| Compound | Space group | System | Method | Result | observed |
|---|---|---|---|---|---|
| Ti2VCN2 | I4mm | - | PET-OMAD-S (machine-learned potential) | elastic constant C<sub>44</sub> 139.1 GPa; VRH Poisson's ratio 0.244; polycrystalline P-wave velocity 9.349 km s⁻¹; transverse elastic wave velocity in the polycrystal 5.436 km s⁻¹; Debye temperature derived from elastic moduli 857.6 K | - |
| zircon-type ScPO4 | I41/amd | - | DFT (PBEsol) | elastic constant C<sub>44</sub> 99.00 GPa; ω<sub>max</sub>(Γ) of the simulation cell 1055 1/cm; VRH Poisson's ratio 0.282; polycrystalline P-wave velocity 8.698 km s⁻¹; transverse elastic wave velocity in the polycrystal 4.789 km s⁻¹; Debye temperature derived from elastic moduli 726.7 K | - |
| Cr<sub>3</sub>FeO<sub>6</sub> | R3 | - | rigid-ion Morse (force field) | elastic constant C<sub>44</sub> 126.2 GPa; VRH Poisson's ratio 0.290; polycrystalline P-wave velocity 8.606 km s⁻¹; transverse elastic wave velocity in the polycrystal 4.678 km s⁻¹; Debye temperature derived from elastic moduli 727.4 K | - |
| GaIn<sub>2</sub>As<sub>2</sub>Sb | I-4m2 | - | PET-OMat-S (machine-learned potential) | elastic constant C<sub>44</sub> 30.55 GPa; VRH Poisson's ratio 0.287; empirically estimated Vickers hardness 3.503 GPa; polycrystalline P-wave velocity 3.828 km s⁻¹; transverse elastic wave velocity in the polycrystal 2.091 km s⁻¹; Debye temperature derived from elastic moduli 224.0 K | - |
| NbTa<sub>2</sub> | P-3m1 | - | PET-OMAD-S (machine-learned potential) | elastic constant C<sub>44</sub> 34.70 GPa; VRH Poisson's ratio 0.414; polycrystalline P-wave velocity 3.810 km s⁻¹; transverse elastic wave velocity in the polycrystal 1.460 km s⁻¹; Debye temperature derived from elastic moduli 189.3 K | - |
| Li<sub>2</sub>AuSn | F-43m | - | DFT (PBEsol) | elastic constant C<sub>44</sub> 52.99 GPa; VRH Poisson's ratio 0.312 | - |
| RhIrAgCu | P3m1 | - | PET-MAD-S 1.6 (machine-learned potential) | elastic constant C<sub>44</sub> 54.14 GPa; VRH Poisson's ratio 0.300; polycrystalline P-wave velocity 4.545 km s⁻¹; transverse elastic wave velocity in the polycrystal 2.431 km s⁻¹; Debye temperature derived from elastic moduli 333.1 K | - |
| rock-salt YSe | Fm-3m | - | DFT (PBEsol) | elastic constant C<sub>44</sub> 14.96 GPa; VRH Poisson's ratio 0.320; polycrystalline P-wave velocity 4.730 km s⁻¹; transverse elastic wave velocity in the polycrystal 2.434 km s⁻¹; Debye temperature derived from elastic moduli 285.2 K | - |
| VWCN | R3m | - | PET-MAD-S 1.6 (machine-learned potential) | elastic constant C<sub>44</sub> 122.1 GPa; VRH Poisson's ratio 0.311; polycrystalline P-wave velocity 6.214 km s⁻¹; transverse elastic wave velocity in the polycrystal 3.251 km s⁻¹; Debye temperature derived from elastic moduli 508.0 K | - |
| hexagonal YSi<sub>2</sub> | - | - | PET-OMat-S (machine-learned potential) | elastic constant C<sub>44</sub> 41.02 GPa; VRH Poisson's ratio 0.428 | - |
| ZnSnSb2 | I-42d | - | DFT (PBE) | elastic constant C<sub>44</sub> 29.04 GPa; VRH Poisson's ratio 0.269; polycrystalline P-wave velocity 3.622 km s⁻¹; transverse elastic wave velocity in the polycrystal 2.036 km s⁻¹; Debye temperature derived from elastic moduli 211.5 K | longitudinal speed of sound = 4.03 km/s (corrected for porosity, at room temperature, by ultrasonic pulse echo, on a sintered polycrystal of 85% density), transverse speed of sound = 2.302 km/s (polycrystal, 295 K, ultrasonic pulse echo), Debye temperature = 243 K (polycrystal, from elastic constants, from pulse-echo speeds of sound extrapolated to zero porosity) |
| γ-MoC | - | - | PET-OMAD-S (machine-learned potential) | elastic constant C<sub>44</sub> 208.9 GPa; VRH Poisson's ratio 0.231; polycrystalline P-wave velocity 8.293 km s⁻¹; transverse elastic wave velocity in the polycrystal 4.904 km s⁻¹; Debye temperature derived from elastic moduli 746.6 K | MoC (hexagonal): Poisson's ratio = 0.204; MoC (phase not stated): Debye temperature = 620 K |
| MgB<sub>2</sub>SnO<sub>6</sub> | R-3 | - | PET-OMAD-S (machine-learned potential) | elastic constant C<sub>44</sub> 68.02 GPa; VRH Poisson's ratio 0.250; polycrystalline P-wave velocity 7.633 km s⁻¹; transverse elastic wave velocity in the polycrystal 4.405 km s⁻¹; Debye temperature derived from elastic moduli 684.6 K | - |
| TaHfC<sub>2</sub> | P-3m1 | - | PET-OMAD-S (machine-learned potential) | elastic constant C<sub>44</sub> 117.2 GPa; VRH Poisson's ratio 0.254; polycrystalline P-wave velocity 5.865 km s⁻¹; transverse elastic wave velocity in the polycrystal 3.368 km s⁻¹; Debye temperature derived from elastic moduli 484.6 K | - |
| AlGaP<sub>2</sub> | P-4m2 | - | PET-OMAD-S (machine-learned potential) | elastic constant C<sub>44</sub> 56.50 GPa; VRH Poisson's ratio 0.271; empirically estimated Vickers hardness 6.574 GPa; polycrystalline P-wave velocity 6.537 km s⁻¹; transverse elastic wave velocity in the polycrystal 3.663 km s⁻¹; Debye temperature derived from elastic moduli 444.9 K | - |
| NaNbS<sub>2</sub> | P6<sub>3</sub>/mmc | - | PET-OMAD-S (machine-learned potential) | elastic constant C<sub>44</sub> 42.08 GPa; VRH Poisson's ratio 0.246; polycrystalline P-wave velocity 5.733 km s⁻¹; transverse elastic wave velocity in the polycrystal 3.329 km s⁻¹; Debye temperature derived from elastic moduli 423.3 K | - |
| SnPb2S2Se | I4/mmm | - | PET-OMAD-S (machine-learned potential) | elastic constant C<sub>44</sub> 10.67 GPa; VRH Poisson's ratio 0.304; polycrystalline P-wave velocity 3.413 km s⁻¹; transverse elastic wave velocity in the polycrystal 1.812 km s⁻¹; Debye temperature derived from elastic moduli 203.8 K | - |
| L12 ZrAl<sub>3</sub> | - | - | DFT (PBEsol) | elastic constant C<sub>44</sub> 79.85 GPa; VRH Poisson's ratio 0.232; polycrystalline P-wave velocity 6.947 km s⁻¹; transverse elastic wave velocity in the polycrystal 4.103 km s⁻¹; Debye temperature derived from elastic moduli 527.5 K | ZrAl3 (I4/mmm): Poisson's ratio = 0.19 (single crystal), Debye temperature = 575 K (from elastic constants, from measured room-temperature elastic constants) |
| WC-type VN | - | - | PET-OMAD-S (machine-learned potential) | elastic constant C<sub>44</sub> 244.7 GPa; VRH Poisson's ratio 0.175; polycrystalline P-wave velocity 10.05 km s⁻¹; transverse elastic wave velocity in the polycrystal 6.306 km s⁻¹; Debye temperature derived from elastic moduli 1020 K | VN (B1, Fm-3m): Debye temperature = 420 K (calorimetric, computed per mole of metal atoms, not per mole of all atoms, low-temperature specific heat); VN (Fm-3m): Poisson's ratio = 0.256 (film, VRH average of measured elastic constants) |
| SnSi<sub>7</sub> | P-4m2 | on the lattice of GeSi7 | PET-OMat-S (machine-learned potential) | elastic constant C<sub>44</sub> 59.66 GPa; VRH Poisson's ratio 0.288; polycrystalline P-wave velocity 7.240 km s⁻¹; transverse elastic wave velocity in the polycrystal 3.952 km s⁻¹; Debye temperature derived from elastic moduli 477.4 K | - |
| wurtzite BeTe | P6<sub>3</sub>mc | - | PET-OMAD-S (machine-learned potential) | elastic constant C<sub>44</sub> 34.01 GPa; VRH Poisson's ratio 0.222; polycrystalline P-wave velocity 4.696 km s⁻¹; transverse elastic wave velocity in the polycrystal 2.808 km s⁻¹; Debye temperature derived from elastic moduli 329.6 K | - |
| LaAgSb<sub>2</sub> | P4/nmm | at 2 GPa | DFT (PBEsol) | elastic constant C<sub>44</sub> 43.81 GPa; VRH Poisson's ratio 0.291; polycrystalline P-wave velocity 3.996 km s⁻¹; transverse elastic wave velocity in the polycrystal 2.171 km s⁻¹; Debye temperature derived from elastic moduli 247.2 K | LaAgSb2 (layered tetragonal Sb-square-net structure, P4/nmm) at ambient pressure: Debye temperature = 260 K (single crystal, calorimetric, relaxation calorimetry) |
| GaAl<sub>2</sub>SbAs<sub>2</sub> | I-4m2 | - | PET-OMAD-S (machine-learned potential) | elastic constant C<sub>44</sub> 42.34 GPa; VRH Poisson's ratio 0.269; empirically estimated Vickers hardness 4.878 GPa; polycrystalline P-wave velocity 4.817 km s⁻¹; transverse elastic wave velocity in the polycrystal 2.708 km s⁻¹; Debye temperature derived from elastic moduli 307.5 K | - |
| TaWTiRu | F-43m | on the lattice of TaWMoRu | r2SCAN meta-GGA | elastic constant C<sub>44</sub> 63.43 GPa; ħω_p (directional average) 5.260 eV; (ρλ)_avg over directions 11.83 10⁻¹⁶ Ω m²; VRH Poisson's ratio 0.355; polycrystalline P-wave velocity 4.974 km s⁻¹; transverse elastic wave velocity in the polycrystal 2.357 km s⁻¹ | - |
| NiAs-type PtSn | P6<sub>3</sub>/mmc | at 6 GPa | PET-OMAD-S (machine-learned potential) | elastic constant C<sub>44</sub> 72.29 GPa; VRH Poisson's ratio 0.367; polycrystalline P-wave velocity 4.152 km s⁻¹; transverse elastic wave velocity in the polycrystal 1.900 km s⁻¹; Debye temperature derived from elastic moduli 238.1 K | - |
| Al3Ag | P4/mmm | - | MACE-MPA-0 (machine-learned potential) | elastic constant C<sub>44</sub> 15.91 GPa; VRH Poisson's ratio 0.389; polycrystalline P-wave velocity 4.973 km s⁻¹; transverse elastic wave velocity in the polycrystal 2.118 km s⁻¹; Debye temperature derived from elastic moduli 278.9 K | - |
| TiPdSi | P4/nmm | - | MACE-MPA-0 (machine-learned potential) | elastic constant C<sub>44</sub> 74.85 GPa; VRH Poisson's ratio 0.316; polycrystalline P-wave velocity 5.593 km s⁻¹; transverse elastic wave velocity in the polycrystal 2.901 km s⁻¹; Debye temperature derived from elastic moduli 386.5 K | - |
| rock-salt CaTe | - | at 1.5 GPa | DFT (PBEsol) | elastic constant C<sub>44</sub> 18.83 GPa; VRH Poisson's ratio 0.253; polycrystalline P-wave velocity 4.247 km s⁻¹; transverse elastic wave velocity in the polycrystal 2.441 km s⁻¹; Debye temperature derived from elastic moduli 259.5 K | - |
| ZrNbCN | I4<sub>1</sub>md | - | PET-OMat-S (machine-learned potential) | elastic constant C<sub>44</sub> 128.5 GPa; VRH Poisson's ratio 0.247; polycrystalline P-wave velocity 7.952 km s⁻¹; transverse elastic wave velocity in the polycrystal 4.610 km s⁻¹; Debye temperature derived from elastic moduli 667.4 K | - |
| cuprite (Cu<sub>2</sub>O) | - | - | PBE+U | elastic constant C<sub>44</sub> 9.32 GPa; VRH Poisson's ratio 0.461; polycrystalline P-wave velocity 4.212 km s⁻¹; transverse elastic wave velocity in the polycrystal 1.137 km s⁻¹; Debye temperature derived from elastic moduli 163.9 K | C44 = 12.14 GPa (293 K, ultrasonic pulse echo), Poisson's ratio = 0.455 (Cu2O type, Hill average from single-crystal elastic constants, ultrasonic pulse), longitudinal speed of sound = 4.5 km/s (single crystal), Debye temperature = 188 K (cuprite, 298 K) |
| δ′-LiAl<sub>3</sub> | Pm-3m | - | DFT (PBEsol) | elastic constant C<sub>44</sub> 42.18 GPa; VRH Poisson's ratio 0.234; polycrystalline P-wave velocity 7.414 km s⁻¹; transverse elastic wave velocity in the polycrystal 4.369 km s⁻¹; Debye temperature derived from elastic moduli 571.6 K | - |
| Hf<sub>3</sub>ZrN<sub>4</sub> | P-6m2 | - | PET-OMAD-S (machine-learned potential) | elastic constant C<sub>44</sub> 139.4 GPa; VRH Poisson's ratio 0.242; polycrystalline P-wave velocity 5.974 km s⁻¹; transverse elastic wave velocity in the polycrystal 3.487 km s⁻¹; Debye temperature derived from elastic moduli 511.0 K | - |